r2SCAN meta-GGA gives TbNiRhAs2 in P4/nmm, No. 129 a shear modulus G of 53 GPa and a Young's modulus of 142 GPa.
r2SCAN meta-GGA gives Fe3Ge2 in P-6m2, No. 187 a shear modulus G of 54 GPa.
r²SCAN+U predicts that orthorhombic perovskite samarium orthoferrite has a shear modulus G of 87.9 GPa, a Young's modulus of 228 GPa, a Poisson ratio (ν) of 0.30, a density of 7.22 g/cm³, a hydrostatic bulk modulus of 190 GPa and a universal anisotropy factor AU of 0.14. In the lab, it shows a density of 7.257 g/cm³ (perovskite, from unit-cell volume) and a bulk modulus of 183 GPa (orthorhombic perovskite, powder, synchrotron XRD in diamond anvil cell).
r2SCAN meta-GGA predicts that Ti5Co4Ni in P4/mmm, No. 123 has a shear modulus G of 78.1 GPa, a Young's modulus of 202 GPa, a Poisson ratio (ν) of 0.29, a density of 6.64 g/cm³, a hydrostatic bulk modulus of 162 GPa and a universal anisotropy factor AU of 0.01.